First-principles data

Within N12-SX, rhombohedral HgCd₄Se₅ (space group R3m, no. 160) is found to have a calculated direct gap Eg,dir of 0.917 eV. monoclinic ZnCdSSe (space group Cm, no. 8) (biaxial ε∥ = -0.5%, (001) plane) was studied in HSE06, where its calculated direct gap Eg,dir equals 2.139 eV. In the lab, Cd0.5Zn0.5S0.5Se0.5 (wurtzite, P63mc) shows a band gap of 2.43 eV (film, 300 K, optical transmission). tetragonal Cs₂AgCl₇ (space group I4/mmm, no. 139) (+2.4% strain along [001], no Poisson relaxation) was studied in PBEsol, where its calculated direct gap Eg,dir equals 0.983 eV. The (100) surface of CuAsSe2 (space group Pna21) (7.6 Å film) was studied in PBEsol, where its calculated direct gap Eg,dir equals 0.546 eV. Within HSE06, monoclinic GaAl₄P₂N₃ (space group C2, no. 5) is found to have a calculated direct gap Eg,dir of 2.548 eV. monoclinic La₂AgP₂O (space group C2/m, no. 12) was studied in HSE06, where its calculated direct gap Eg,dir equals 0.652 eV. Within mBJ, orthorhombic silicon(IV) sulfide (space group Ibam, no. 72) is found to have a calculated direct gap Eg,dir of 3.422 eV. Within r2SCAN, triclinic Ge₃Se₄O₂ (space group P1, no. 1) (biaxial ε∥ = -1.2%, (010) plane) is found to have a calculated direct gap Eg,dir of 1.892 eV. monoclinic AsSCl (space group P2₁/m, no. 11) was studied in r²SCAN+D4, where its calculated direct gap Eg,dir equals 1.384 eV. tetragonal NaBiOTe (space group P4/nmm, no. 129) was studied in r²SCAN+D4, where its calculated direct gap Eg,dir equals 0.920 eV. Within evGW0@r²SCAN, monoclinic CdZn₃S₃Se (space group Cm, no. 8) (same cell size and shape as MgZn₃S₃Se) is found to have a calculated direct gap Eg,dir of 3.084 eV. orthorhombic diantimony trioxide (space group Pccn, no. 56) (-0.75% strain applied along the [001] axis) was studied in revTPSS, where its calculated direct gap Eg,dir equals 1.904 eV. In the lab, Sb2O3 (Pccn) shows an optical gap of 3.32 eV (taking the transition as direct, at an unstated temperature, by diffuse reflectance, on a powder).